Task: give the experimental result for Ti2Ni (E9_3, Fd-3m, 96 atoms per cell, powder, X-ray diffraction).
Answer: unit cell volume 1450 Å³

Q: What unit cell volume has been measured for Rb2CdSe2O6 (R-3m, hexagonal axes, Z = 3, 298 K, diffraction)?
A: 563.2 Å³.

Q: What unit cell volume has been measured for SrTiO3 (cubic perovskite, Pm-3m, Z = 1, bulk)?
A: 59.55 Å³.

Q: What unit cell volume has been measured for HoFeO3 (orthorhombic perovskite, Pnma, Z = 4, 7 K, Pnma setting, powder X-ray diffraction)?
A: 223 Å³.

Task: give the experimental result for FeRh (CsCl type, Pm-3m, Z = 1).
Answer: unit cell volume 26.54 Å³

Q: What unit cell volume has been measured for In2O3 (corundum type, R-3c, hexagonal axes, Z = 6)?
A: 379 Å³.

Task: give the experimental result for Tl2O3 (D5_3 (bixbyite type), Ia-3, 80 atoms per cell, diffraction).
Answer: unit cell volume 1188 Å³

Task: give the experimental result for ZrSe2 (CdI2 type, P-3m1, Z = 1, single crystal).
Answer: unit cell volume 75.48 Å³